Simulation summary

Within DFT (r2SCAN), Sc4Ti3O12 (space group P-1, no. 2) is found to have a density of 4.20 g cm⁻³ and a cohesive energy of the solid of 6.98 eV per atom. A substitutionally disordered alloy of CuInxSc1−xO2 (x = 0.1) (space group R-3m, no. 166) was studied in hybrid DFT (HSE06), where its theoretical E_g equals 3.6 eV. Within hybrid DFT (HSE06), CaZrBi2 (space group R-3m, no. 166) is found to have a wavenumber of the lowest-lying optical phonon at the Brillouin zone centre (negative if imaginary) of 87.11 cm⁻¹. Within DFT (r2SCAN), ScZrPd3 (space group C2/m) is found to have an imaginary part of the interband dielectric function at 3 eV of 16 and an imaginary part of the interband dielectric function at 5 eV of 13. K2CdBr2Cl2 (space group C2/m, no. 12) (biaxially strained by -0.75% in the (001) plane) was studied in DFT-PBEsol, where its wavenumber of the lowest-lying optical phonon at the Brillouin zone centre (negative if imaginary) equals 51.22 cm⁻¹. Within DFT (r2SCAN), Au2SbCuIn2 (space group P-4m2, no. 115) is found to have an average DOS within approximately ±0.2 eV of the Fermi level of 0.306 states/eV per atom. Within DFT (r2SCAN), BaPr2MnS5 (space group I4/mcm, no. 140) (for T = 300 K) is found to have a 100 × F_cubic/F_harmonic at classical thermal displacements of 18, a % of heat-carrying phonon scattering from 4ph processes of 11 and an off-diagonal contribution to lattice thermal conductivity in percent of 20. Within DFT (r2SCAN), Mg5Ga2Al (space group P63/mmc, no. 194) is found to have a color coordinate L* of 90, a CIELAB a* of -3, a b* (CIELAB color) of -1 and a colour coordinate C* (CIELAB) of 3. Within DFT (r2SCAN), Y2SiO4S (space group Pbcm, no. 57) is found to have a mean phonon frequency ⟨ω⟩ for Y atoms of 173 cm⁻¹, a mean phonon frequency ⟨ω⟩ for Si atoms of 595 cm⁻¹, a mean phonon frequency ⟨ω⟩ for O atoms of 486 cm⁻¹ and a mean phonon frequency ⟨ω⟩ for S atoms of 226 cm⁻¹. Mg2CoI6 (space group P-31m) was studied in r2SCAN+U+rVV10, where its net magnetization equals 0.0 Bohr magnetons per atom. argyrodite-type Ag7TaS6 (space group Pc, no. 7) was studied in DFT (r2SCAN), where its electron effective mass m* equals 0.31 m0. europium hydride chloride (space group P4/nmm, no. 129) was studied in hybrid DFT (HSE06), where its optical permittivity ε_opt equals 3.96, its refractive index n equals 1.99, its Δn equals 0.026, its below-gap reflectance equals 0.110 and its optical polarizability equals 6.61 Å³ per formula unit. TaNb2C3 (space group C2/m, no. 12) was studied in DFT-PBEsol, where its average volume per atom equals 11 Å^3/atom. Within strained cells' stresses (r2SCAN), RaNb8O14 (space group Pbam, no. 55) is found to have a longitudinal modulus used as AMSET input of 344 GPa. Ba4C2N4Br2ICl (space group P1, no. 1) was studied in hybrid DFT (HSE06), where its theoretical E_g (direct) equals 4.995 eV. MgCN2(01-12) (R-3m) grown on NiTiO3(10-11) (R-3) was studied in r2SCAN+rVV10, where its ideal work of separation equals 0.93 J/m2, its minimum distance across the interface d_min equals 2.04 Å and its interface dipole equals -0.96 eV. Within r2SCAN+U, iron(II) niobate (space group P21/c, no. 14) is found to have a formation energy of -2.7 eV per atom. The (10-11) surface of BaGe7P12 (space group R-3) (ending in half a plane of Ba over Ge) was studied in DFT (r2SCAN), where its shift of the outer Ba atoms toward the vacuum, relative to the slab midplane equals -0.66 Å. CaRhSn2 (space group Cmcm, no. 63) was studied in PBEsol with spin–orbit coupling, where its resistivity at 300 K with current parallel to a equals 15 micro-ohm cm, its 300 K resistivity in the b direction equals 27 micro-ohm cm and its resistivity parallel to c at 300 K equals 23 micro-ohm cm. In the lab, Bi2Se3 (R-3m) shows a cohesive energy of 2.62 eV per atom (heats of formation) and a formation enthalpy of -139 kJ/mol, or -0.289 eV per atom (at 298 K, by electromotive force measurements). In the lab, Bi2Se3 (tetradymite, R-3m) shows a density of 7.51 g/cm³. Within r2SCAN+rVV10, Bi2Se3 (space group P-3m1) is found to have an energy above the convex hull of 0.0 meV per atom, a cohesive energy of the solid of 3.07 eV per atom, a density of 7.36 g cm⁻³ and a ΔH_f (incl. SOC) of -0.330 eV per atom. AgAlSiSe4 (space group I-4, no. 82) was studied in r2SCAN+rVV10, where its average volume per atom equals 24 Å^3/atom. Eu2UF8 (space group I4/mmm, no. 139) was studied in hybrid DFT (HSE06), where its max abs(m) in Eu atomic spheres equals 6.67 μ_B and its max abs(m) in U atomic spheres equals 2.01 μ_B. cubic BaZrO3 (space group Pm-3m) was studied in DFT (r2SCAN), where its band gap pressure coefficient equals 16.2 meV/GPa, its theoretical band gap volume deformation potential equals -2.64 eV, its theoretical direct band gap deformation potential ∂E_g,dir/∂ln V equals -1.51 eV and its inverse volume compressibility equals 163 GPa. AgPd2Te2 (space group C2/m, no. 12) was studied in DFT (r2SCAN), where its principal EFG component V_zz at the Ag site equals 5.69 ×10²¹ V/m², its silver electric field gradient (EFG) asymmetry parameter equals 0.01, its principal EFG component V_zz at the Pd site equals 2.81 ×10²¹ V/m², its palladium electric field gradient (EFG) asymmetry parameter equals 0.01, its Pd NQCC (absolute value) equals 44.9 MHz and its highest-frequency Pd NQR line equals 13.5 MHz.